Calculated properties

DFT (r2SCAN) run on Ce2AcCuN4 (Cmcm) finished: energy above the ground-state hull = 0.0 meV/atom, cohesive energy (E_coh) = 5.63 eV/atom, mass per unit volume = 8.41 g/cm^3, formation energy with SOC = -1.313 eV/atom
DFT (r2SCAN) run on WSc2N4 (Fd-3m, cubic) finished: mass per unit volume = 6.43 g/cm^3, cohesive energy (E_coh) = 6.44 eV/atom
r2SCAN+rVV10 run on P4/mmm TiAl(110) on P21/c SrNb2O6(011) finished: closest atomic contact across the interface = 1.92 Å, interface dipole potential step ΔV = 1.95 eV
DFT (r2SCAN) run on Nb6WGa (Pm-3) finished: free-carrier plasma frequency = 3.42 eV, √⟨v_F²⟩ = 3.46 ×10⁵ m/s, ρ0λ product = 15.4 ×10⁻¹⁶ Ω m²
DFT (r2SCAN) run on AuEuCaN (Cmcm, orthorhombic) finished: site-projected magnetic moment of Eu = 6.52 μ_B, site-projected magnetic moment of N = -0.09 μ_B
DFT (r2SCAN) run on Rh2V (031) (Immm, orthorhombic) finished: electron work function = 4.8 eV
DFT (r2SCAN) run on ZnPd2Sr6 (P-31m, trigonal) finished: 450 nm reflectance = 49 %, 550 nm reflectance = 67 %, 633 nm reflectance = 69 %, 650 nm reflectance = 68 %
r2SCAN0 run on Er3Al5O12 garnet (remark: 4f levels left out) finished: computed smallest valence-to-conduction band separation at the same k-point = 7.57 eV
r2SCAN+DMFT at 600 K with a fixed double counting run on Mn2Mo2NbC (P41212, tetragonal), double counting: fixed, bands: r2scan, kelvin: 600 finished: magnetic-ion character at the poorer band edge in DMFT, set to 0 if gapless or if a wide band determines the gap = 0.00 %
DFT (r2SCAN) run on InNi5Y12 (Immm, orthorhombic) finished: free-carrier plasma frequency = 1.59 eV, √⟨v_F²⟩ = 1.59 ×10⁵ m/s, ρ0λ product = 33.7 ×10⁻¹⁶ Ω m², ħω_p,min = 1.51 eV, ħω_p (max) = 1.71 eV, figure of merit ρλ along the optimal transport axis = 30.3 ×10⁻¹⁶ Ω m²
r2SCAN+rVV10 run on cobalt ditelluride (R-3m, rhombohedral) finished: computed electronic band gap = 0.0 eV [experiment: CoTe2 (Pnnm): band gap 0 eV (a metal, no gap)]
HSE06 + spin-orbit coupling run on SnInSe3 (P-1, triclinic) finished: carrier concentration n = p in the undoped material at 300 K = 6.3e+20 cm⁻³, carrier concentration n = p in the undoped material at 600 K = 6.5e+20 cm⁻³, carrier concentration n = p in the undoped material at 900 K = 7e+20 cm⁻³
r2SCAN+rVV10 run on C15H15Hf (P63/m) finished: G = 9.4 GPa, Young modulus = 23.3 GPa, Poisson's ratio = 0.24, mass per unit volume = 2.31 g/cm^3, bulk modulus = 15.0 GPa, elastic anisotropy (universal index) = 0.42
DFT (r2SCAN) run on Ti3Cu2Al (P4/mmm) finished: mean atomic volume = 15 Å³ per atom
r2SCAN+rVV10 run on Ga5CuTe8 (C2, monoclinic) finished: energy above the ground-state hull = 0.0 meV/atom, cohesive energy (E_coh) = 3.18 eV/atom, mass per unit volume = 5.72 g/cm^3, formation energy with SOC = -0.362 eV/atom
DFT (r2SCAN) run on Sn6NiMgSr2 (P-3m1, trigonal) finished: heat of formation = -0.3 eV/atom
hybrid DFT (HSE06) run on h-boron nitride (P63/mmc, hexagonal) (remark: doubtful: the step to a band edge, which was taken from another method's bands, may not hold here) finished: computed electronic band gap = 5.5 eV [experiment: band gap 6.4 eV (hexagonal, approximate)]
DFT (LDA) run on HfInSb (P4/nmm, tetragonal) (remark: doubtful: it includes the strain energy of another functional's geometry) finished: heat of formation = -0.3 eV/atom
DD-r2SCANH with spin-orbit coupling run on Sc2ZnS4 (Fd-3m, cubic), using the r²SCAN-relaxed structure finished: computed smallest valence-to-conduction band separation at the same k-point = 1.82 eV [experiment: optical gap 2.1 eV (spinel, optical absorption)]
DFT (r2SCAN) run on InAu4Ti3 (P4/mmm, tetragonal) finished: Bader partial charge averaged over Ti sites = 1.42 e, Bader partial charge averaged over Au sites = -1.15 e, Bader partial charge averaged over In sites = 0.35 e
DFT (r2SCAN) run on KPrSe2O8 (P21/c, monoclinic) finished: stiffness coefficient c46 = -2.7 GPa
r2SCAN+rVV10 run on PbFrSb (C2/m, monoclinic) finished: real part ε1 of the complex permittivity for 633 nm light = 13, imaginary part of the dielectric function at 633 nm = 6.6
r2SCAN+rVV10 with HSE06 band edges run on LaOCl(001) (P4/nmm) on GaAs(100) (F-43m) finished: barrier height for holes going from LaOCl to GaAs = -3.27 eV, barrier height for electrons going from GaAs to LaOCl = 1.03 eV
r2SCAN with HSE06 band edges run on Al2Ge2O7 (C2/c, monoclinic), Ge monovacancy, in the growth limit that most favours this defect (remark: further charges may be stable) finished: charge-state -4 formation energy (EF at the VB maximum) = 21.49 eV
r2SCAN+U run on Mn3Co2O8 (100) (Pmn21, orthorhombic), terminated by Mn (out of MnO) over O (out of MnO) and O finished: computed energy gap at the surface = 1.04 eV
DFT-PBEsol run on Ni9Pt (P-6m2, hexagonal), non-spin-polarized finished: lattice constant a = 2.519 Å, c-axis length = 20.09 Å, mass per unit volume = 10.88 g/cm^3, mean NN distance = 2.447 Å
DFT (r2SCAN) run on Pd2Rh2Sr5Ge4H5F (I-4m2, tetragonal) finished: heat of formation = -1.0 eV/atom
r2SCAN + spin-orbit coupling run on Sc6VBi2 (P-62m) finished: magnetocrystalline anisotropy K = -0.12 MJ/m³, anisotropy energy E_ani = -0.17 meV per magnetic atom
r2SCAN+U run on NiRbO2 (I-42d, tetragonal) finished: mass per unit volume = 4.56 g/cm^3, ΔE vs. competing phases = 58 meV/atom
r2SCAN+D3(BJ) run on CTe2 (P42/mnm) finished: heat of formation = 1.1 eV/atom
r2SCAN+rVV10 run on ordered Hf0.75Ti0.25O2 (I-42m, tetragonal) finished: heat of formation = -3.7 eV/atom
r2SCAN+rVV10 run on Al3Ni2CoRu2 (11-20) (R3m, rhombohedral), slab thickness = 10.2 Å finished: computed electronic band gap = 0.0 eV